{"formula": "CaTl3 (L1_2, Pm-3m, 4 atoms per cell)", "source": "lab-measured", "unit-cell volume": "109.9 Å³, or 27.48 Å³ per atom"}
{"formula": "CeSi2 (I41/amd, Z = 4, diffraction)", "source": "lab-measured", "unit-cell volume": "239 Å³, or 19.92 Å³ per atom"}
{"formula": "Mg4TiAl12HO24 (P63mc, 84 atoms per cell, diffraction)", "source": "lab-measured", "unit-cell volume": "776.6 Å³, or 9.25 Å³ per atom"}
{"formula": "Li3N (α, P6/mmm, 4 atoms per cell)", "source": "lab-measured", "unit-cell volume": "44.66 Å³, or 11.16 Å³ per atom"}
{"formula": "Tl2Sn2S5 (C2/c, Z = 4, diffraction)", "source": "lab-measured", "unit-cell volume": "935 Å³, or 25.97 Å³ per atom"}
{"formula": "EuFeO3 (Pnma, 20 atoms per cell, 295 K, powder XRD)", "source": "lab-measured", "unit-cell volume": "231.2 Å³, or 11.56 Å³ per atom"}
{"formula": "W (Im-3m, 2 atoms per cell, powder, X-ray diffraction standard value)", "source": "lab-measured", "unit-cell volume": "31.7 Å³, or 15.85 Å³ per atom"}
{"formula": "NbSe2 (P-6m2, Z = 4, diffraction)", "source": "lab-measured", "unit-cell volume": "258.7 Å³, or 21.56 Å³ per atom"}